Calculated properties

DFT-r2SCAN predicts that calciborite (calcium metaborate) has a band center of the strongest IR absorption of 777 1/cm, an intensity of the strongest IR band of 1012 km/mol, an IR intensity summed over all modes of 5970 km/mol and a maximum polar-mode LO frequency ω$_{LO}$ of 1454 1/cm.
DFT-PBEsol gives HfTiTe$_{4}$ (hafnium titanium telluride) [Imma] a θ$_{D}$ from the mean sound velocity of 170.9 K.
DFT-r2SCAN predicts that Heusler GdPd$_{2}$In has an electron occupation of the 5d subshell per gadolinium atom of 2.1, an occupied Gd 5d band centre relative to E$_{F}$ of -2.77 eV, an electron occupation of the 4f subshell per gadolinium atom of 7.1, an occupied Gd 4f band centre relative to E$_{F}$ of -5.18 eV, an electron occupation of the 4d subshell per palladium atom of 9.3 and an occupied Pd 4d band centre relative to E$_{F}$ of -3.12 eV.
r2SCAN+rVV10 gives Sr2SeS [R-3m] (at 300 K) a κ$_{lat}$ of 8.4 W/(m K), a lattice thermal conductivity κ$_{pure}$ of isotopically pure material of 8.5 W/(m K), a κ$_{L}$ at 100 nm grain size of 5.6 W/(m K), a thermal diffusivity α (lattice only) of 6.1 mm²/s, a heat capacity at constant volume (C$_{v}$) of 1.38 MJ/(m³ K) and an anharmonic phonon line width in % of frequency (heat-capacity-weighted average) of 0.92.
DFT-r2SCAN gives BaNi$_{12}$B$_{6}$ (barium nickel boride) [R-3m] a modulus of rigidity of 98.2 GPa, a tensile modulus of 248 GPa, a transverse contraction ratio of 0.26, a ρ of 7.62 g/cm3, a bulk modulus B of 173 GPa and an elastic anisotropy (universal index) of 0.01.
DFT-r2SCAN gives MgFeB$_{4}$ (magnesium iron boride) [Pbam] a logarithmic volume derivative of the magnetic moment of 2.02 and a bulk modulus B of 204 GPa.
DFT-r2SCAN gives MgPd intermetallic [P4/mmm] an average volume per atom of 16 Å3/atom. In experiments on MgPd (Pm-3m), the volume is 15.19 Å³/atom (diffraction).
DFT-r2SCAN predicts that MnPd$_{4}$Ag intermetallic [C2/m] has an average volume per atom of 15 Å3/atom.
DFT-r2SCAN predicts that Y$_{2}$ZnSnGe (yttrium zinc tin germanide) [Pmmn] has a mean Bader atomic volume of yttrium of 17.2 Å³, a mean Bader atomic volume of zinc of 18.5 Å³, a mean Bader atomic volume of tin of 35.1 Å³ and a mean Bader atomic volume of germanium of 34.0 Å³.
DFT-r2SCAN gives Ni$_{3}$Ge$_{2}$ (nickel germanide) [Pnma] a ρ of 8.54 g/cm3, an energy relative to competing phases of -2 meV atom⁻¹, an atomization energy per atom of 4.61 eV per atom and a density of states at the Fermi level of 0.56 per eV per atom.
r2SCAN+SOC gives electron transport in Sr$_{5}$As$_{4}$ (strontium arsenide) [Cmce] (remark: The undoped crystal's own electrons and holes change the coefficient by 10 μV/K or more up to 10¹⁸ per cm³ at 600 K and up to 10¹⁹ at 900 K, and the second set's often at heavier doping and lower temperature too. Those values hang on the gap, and on giving electrons and holes the same relaxation time. r2SCAN usually makes a gap too narrow. HSE06 gives these bands a gap of 1.03 eV) a peak relaxation-time-normalized power factor at 300 K of 30 ×10¹⁰ W/(m K² s), a peak relaxation-time-normalized power factor at 600 K of 49 ×10¹⁰ W/(m K² s) and a peak relaxation-time-normalized power factor at 900 K of 56 ×10¹⁰ W/(m K² s).
r2SCAN+rVV10 gives TiSiTe$_{3}$ [R-3] a ρ of 5.32 g/cm3.
DFT-HSE06 predicts that a fluorine dopant on an oxygen site (FO) in zirconium titanate [P2/c] (on the 4g position, fractional coordinates 0.24, 0.08, 0.59) (remark: further charges may be stable) has a (+/0) level relative to the valence band maximum of 3.84 eV and a (+/0) level's depth below the conduction band minimum of 0.90 eV.
rev-vdW-DF2 predicts that NbBSe [R-3m] (under uniaxial strain of +1.5% in the [1-100] direction) has an electronic density of states near the Fermi level (within about 0.2 eV) of 0.233 states/eV per atom.
DFT-r2SCAN gives Y$_{3}$Fe$_{2}$Ge$_{7}$ (yttrium iron germanide) [Cmmm] a PDOS(E$_{F}$) of yttrium 4d orbitals per eV per atom of Y of 0.46, a PDOS(E$_{F}$) of iron 3d orbitals per eV per atom of Fe of 1.01, a PDOS(E$_{F}$) of germanium 4s orbitals per eV per atom of Ge of 0.055 and a PDOS(E$_{F}$) of germanium 4p orbitals per eV per atom of Ge of 0.25.
HSE12 gives KLi$_{2}$Sb (potassium lithium antimonide) [Fm-3m] an elastic constant C$_{44}$ of 8.65 GPa, a polycrystalline Poisson's ratio ν (Hill average) of 0.287, a speed of sound (longitudinal, polycrystalline) of 3.805 km s⁻¹, a polycrystalline transverse sound velocity of 2.080 km s⁻¹ and a θ$_{D}$ from the mean sound velocity of 242.6 K.